DFT results

La4PdCu3 (Pmm2) was studied in r2SCAN, with independent particles, where its optical constant k of the film at 365 nm equals 2.28 and its optical constant n of the film at a wavelength of 365 nm equals 2.14. Within HSE06, Rb2AuBr (P4/mmm) is found to have an atomic volume of 37 Å³/atom. RbLiUTe3 (Cmcm) was studied in r2SCAN+rVV10 shifted to the HSE06 gap, where its n (E ∥ a, λ = 589 nm) equals 3.34, its nb(589 nm) equals 2.55 and its n (E ∥ c, λ = 589 nm) equals 3.85. Within r2SCAN+rVV10, SrRhBi2 (P4/nmm) is found to have an ε2 at 0.5 eV excluding the intraband (Drude) term of 24, an ε2 at 0.75 eV excluding the intraband (Drude) term of 18, an ε2 at 1 eV excluding the intraband (Drude) term of 32, an ε2 at 1.25 eV excluding the intraband (Drude) term of 13, an ε2 at 1.5 eV excluding the intraband (Drude) term of 11 and an ε2 at 2 eV excluding the intraband (Drude) term of 13. Si (100) with a Ca5Si3 overlayer, with segregated Pt was studied in r2SCAN, where its interface energy per unit area equals -0.03 J m⁻². Within r2SCAN, TbWB4 (Pbam) (T = 300 K) is found to have an a-axis phonon thermal conductivity κph of 39 W/mK, a lattice thermal conductivity along the b axis of 34 W/mK and a c-axis phonon thermal conductivity kph of 48 W/mK. TbRuGe (Pnma) was studied in r2SCAN, where its Tb 5d orbital occupancy per atom equals 2.2, its centroid of the occupied Tb 5d PDOS (EF = 0) equals -2.27 eV, its Ru 4d orbital occupancy per atom equals 7.5, its centroid of the occupied Ru 4d PDOS (EF = 0) equals -2.02 eV, its Ge 4s orbital occupancy per atom equals 1.3 and its centroid of the occupied Ge 4s PDOS (EF = 0) equals -9.03 eV. La3YB4S12 (Pm) was studied in r2SCAN, where its atomic volume equals 24 Å³/atom. Within r2SCAN-L, CsCl-type CsAu (Pm-3m) is found to have an atomic volume of 40 Å³/atom. Experiment gives it a volume of 38.71 Å³/atom (diffraction). Within r2SCAN, tin-119 Mössbauer spectra of Y3AuAl3Sn2 (P-62m) is found to have a tin isomer shift referenced to SnO2 or CaSnO3 of 1.80 mm/s, a quadrupole splitting (QS) at the Sn site of 1.31 mm/s, an electric field gradient Vzz at Sn of -15.8 ×10²¹ V/m² and a Sn quadrupolar asymmetry parameter ηQ of 0.00. Within r2SCAN+rVV10, Ca2La3Si3 (P63/mcm) is found to have a theoretical density of 4.22 g/cm³, a ΔE vs. competing phases of 48 meV/atom, a cohesive energy of 4.61 eV per atom and a DOS at the Fermi level of 0.18 per eV per atom. Ac4O2S3F2 (P-3m1) was studied in r2SCAN, where its root-mean-square displacement of Ac along one axis at 298 K equals 0.073 Å, its root-mean-square displacement of O along one axis at 298 K equals 0.088 Å, its root-mean-square displacement of S along one axis at 298 K equals 0.089 Å and its root-mean-square displacement of F along one axis at 298 K equals 0.103 Å. K2MnV2O7 (C2/c) was studied in r2SCAN+rVV10, where its compression modulus equals 51 GPa. WPt5 (P-62m) (pressure: 4.5 GPa) was studied in r2SCAN+SOC, where its electronic density of states near the Fermi level (within about 0.2 eV) equals 0.981 states/eV per atom. indium sulfide bromide (P3m1) was studied in r2SCAN+rVV10, where its formation energy relative to the convex hull equals 0.0 meV/atom, its cohesive energy equals 3.28 eV per atom and its theoretical density equals 4.81 g/cm³. RuAl2 (Fm-3m) was studied in SevenNet-l3i5 (machine-learned potential), where its lowest zone-centre optic mode frequency (negative when imaginary) equals 240.7 1/cm. Within r2SCAN+SOC, holes in SrZrSi2O7 (P21/c) (remark: The holes are so heavy that they may hop rather than move in bands, which the calculation assumes) is found to have a maximum power factor per unit relaxation time (PF/τ) at 300 K of 4.8 ×10¹⁰ W/(m K² s). Within HSE06, Ag2CdSnSeS3 (Pc) is found to have a magnetization M of 0.0 Bohr magnetons per atom. BaAu4Bi4 (P42/nmc) was studied in r2SCAN+rVV10, where its ρλ product along the least favorable axis equals 34.6 ×10⁻¹⁶ Ω m². Within r2SCAN, PrPtSn (P-62m) (remark: 4f moments left out) is found to have a magnetization M of 0.0 Bohr magnetons per atom. CuAuSn (110) (I4/mmm) was studied in r2SCAN, where its surface energy γ equals 0.8 J m⁻². Within r2SCAN+SOC, Tl2TeBr2Cl4 (I4/m) is found to have a valence-band spin splitting of 0.00 meV, a linear-in-k valence-band spin-splitting parameter of 0.00 eV Å, a spin splitting of the conduction band of 0.00 meV and a spin-splitting coefficient α for conduction electrons of 0.00 eV Å. Within PBEsol+DMFT, MnSnF6 (P-1) (remark: not the ground state) is found to have a maximum dynamically screened moment of a d shell in the paramagnetic state of 4.917 μB and a largest instantaneous d-electron local moment of 4.926 μB. Within r2SCAN, BaCa4Au5 (P4/mmm) is found to have an atomic volume of 25 Å³/atom.